Computed values

formula, space group, method, remark, result, expt.
tetragonal PdPt₂Sc₄, I4/mmm, GGA-PBEsol, the magnetic order is undecided, largest atomic moment 0.33 μB; magnetisation 0.11 T; size of the spin polarisation at Fermi level 0.00 %; lead of parallel spins over the best other order 0.0 meV per magnetic atom, -
Ag4Ta7SbF48, P1, r²SCAN+D4, the magnetic order is undecided, largest atomic moment 0.62 μB; magnetisation 0.05 T, -
rhombohedral CrOs₂Rh₂, R-3m, r2SCAN meta-GGA, -, largest atomic moment 2.86 μB; magnetisation 0.00 T; size of the spin polarisation at Fermi level 0.00 %; lead of parallel spins over the best other order -378 meV per magnetic atom, -
HfNi5, F-43m, r2SCAN meta-GGA, -, largest atomic moment 0.66 μB; magnetisation 0.24 T; size of the spin polarisation at Fermi level 59 %; lead of parallel spins over the best other order 57 meV per magnetic atom, -
monoclinic IrO₄Sr, P2/c, r2SCAN meta-GGA, -, largest atomic moment 0.86 μB; magnetisation 0.00 T; lead of parallel spins over the best other order -232 meV per magnetic atom, -
Co2PdTe2, I4/mmm, r2SCAN meta-GGA, the magnetic order is undecided, largest atomic moment 1.74 μB; magnetisation 0.00 T; size of the spin polarisation at Fermi level 0.00 %; lead of parallel spins over the best other order -2 meV per magnetic atom, -
cubic Co₃Mn, Fm-3m, r2SCAN meta-GGA, -, largest atomic moment 3.36 μB; magnetisation 2.30 T; size of the spin polarisation at Fermi level 55 %; lead of parallel spins over the best other order 218 meV per magnetic atom, "Co0.75Mn0.25 (alloy, Fm-3m): ordered moment = 0.6 μB (for Co, average moment), saturation moment per atom = 0.5 μB (magnetisation)"
BiFe2SbO6, Cmc21, r²SCAN+U, -, largest atomic moment 3.77 μB; lead of parallel spins over the best other order -157 meV per magnetic atom, -
orthorhombic Br₅K₂Mn, Cmcm, r²SCAN+rVV10, -, largest atomic moment 3.77 μB; magnetisation 0.00 T; lead of parallel spins over the best other order -27 meV per magnetic atom, -
CaSmNiFeO6, R3, r²SCAN+U, 4f moments left out, largest atomic moment 3.21 μB; magnetisation 0.54 T; size of the spin polarisation at Fermi level 100 %; lead of parallel spins over the best other order 28 meV per magnetic atom, -
orthorhombic molybdenum oxydichloride (MoOCl₂), Immm, r²SCAN+rVV10, -, largest atomic moment 0.90 μB; magnetisation 0.00 T; size of the spin polarisation at Fermi level 0.00 %, -
monoclinic Mg₃O₅Ru, C2/m, r2SCAN meta-GGA, the magnetic order is undecided, largest atomic moment 1.31 μB; magnetisation 0.00 T; size of the spin polarisation at Fermi level 8 %, -
triclinic Co₄Mn₄N₁₆PSi₇, P1, r2SCAN meta-GGA, -, largest atomic moment 3.88 μB; magnetisation 0.32 T; size of the spin polarisation at Fermi level 100 %; lead of parallel spins over the best other order -161 meV per magnetic atom, -
triclinic MnSn₃, P-1, r2SCAN meta-GGA, the magnetic order is undecided, largest atomic moment 3.76 μB; magnetisation 0.00 T; size of the spin polarisation at Fermi level 0.00 %; lead of parallel spins over the best other order -2 meV per magnetic atom, -
orthorhombic C₄CrMnY₂, Pmn2₁, r2SCAN meta-GGA, -, largest atomic moment 2.20 μB; magnetisation 0.00 T; size of the spin polarisation at Fermi level 0.00 %; lead of parallel spins over the best other order -12 meV per magnetic atom, -
tetragonal CuEuGdO₄, I4mm, r²SCAN+U+rVV10, -, largest atomic moment 6.84 μB; magnetisation 0.00 T; lead of parallel spins over the best other order -59 meV per magnetic atom, -
triclinic O₁₀Si₄, P1, r²SCAN+rVV10, -, largest atomic moment 0.57 μB; magnetisation 0.12 T, -
hexagonal Ga₃Hf₅, P6₃/mcm, r2SCAN meta-GGA, the magnetic order is undecided, largest atomic moment 0.15 μB; magnetisation 0.06 T; size of the spin polarisation at Fermi level 0.00 %; lead of parallel spins over the best other order 1.1 meV per magnetic atom, -
monoclinic La₂MnO₆Sr, Cc, r²SCAN+U, -, largest atomic moment 2.63 μB; magnetisation 0.00 T; lead of parallel spins over the best other order -2 meV per magnetic atom, -
rhombohedral MnNbS₂, R3m, r2SCAN meta-GGA, -, largest atomic moment 3.75 μB; magnetisation 0.68 T; size of the spin polarisation at Fermi level 81 %; lead of parallel spins over the best other order 4 meV per magnetic atom, -
orthorhombic MoO₅V₂, Cmcm, r²SCAN+U, -, largest atomic moment 1.46 μB; magnetisation 0.73 T; lead of parallel spins over the best other order 7.3 meV per magnetic atom, -
rhombohedral FeO₂Tl, R3m, r²SCAN+U, -, largest atomic moment 3.98 μB; magnetisation 0.00 T; lead of parallel spins over the best other order -28 meV per magnetic atom, -
tetragonal BiCaSc, P4/nmm, r2SCAN meta-GGA, -, largest atomic moment 0.67 μB; magnetisation 0.00 T; size of the spin polarisation at Fermi level 0.00 %; lead of parallel spins over the best other order -5 meV per magnetic atom, -
Y3O3(O2)2, Cm, r²SCAN+rVV10, the magnetic order is undecided, largest atomic moment 0.36 μB; magnetisation 0.09 T; lead of parallel spins over the best other order 0.0 meV per magnetic atom, -
orthorhombic Co₈CuHf₃, Cmcm, r2SCAN meta-GGA, -, largest atomic moment 1.63 μB; magnetisation 0.74 T; size of the spin polarisation at Fermi level 51 %; lead of parallel spins over the best other order 41 meV per magnetic atom, -
monoclinic Ca₃Ni₄O₃₂S₈Sr, C2, r²SCAN+U, -, largest atomic moment 1.74 μB; magnetisation 0.00 T; lead of parallel spins over the best other order -2 meV per magnetic atom, -
VO2(B), C2/m, HSE06 hybrid DFT, the magnetic order is undecided, largest atomic moment 0.80 μB; magnetisation 0.00 T; lead of parallel spins over the best other order -1 meV per magnetic atom, -
Y3CoO, Pnma, r2SCAN meta-GGA, -, largest atomic moment 1.05 μB; magnetisation 0.00 T; size of the spin polarisation at Fermi level 0.00 %; lead of parallel spins over the best other order -26.6 meV per magnetic atom, -
Fe2Ga2Te5, C2, r²SCAN+rVV10, -, largest atomic moment 3.20 μB; magnetisation 0.00 T; lead of parallel spins over the best other order -179 meV per magnetic atom, -
monoclinic molybdenum pentoxide (Mo₂O₅), C2/c, r²SCAN+U, -, largest atomic moment 1.51 μB, -
tetragonal Hf₂MoSi₂V, P-4m2, r2SCAN meta-GGA, the magnetic order is undecided, largest atomic moment 0.27 μB; magnetisation 0.00 T; size of the spin polarisation at Fermi level 0.00 %; lead of parallel spins over the best other order -2 meV per magnetic atom, -
MnCo4Si3, P4/mmm, r2SCAN meta-GGA, -, largest atomic moment 3.33 μB; magnetisation 0.95 T; size of the spin polarisation at Fermi level 96 %; lead of parallel spins over the best other order 41 meV per magnetic atom, -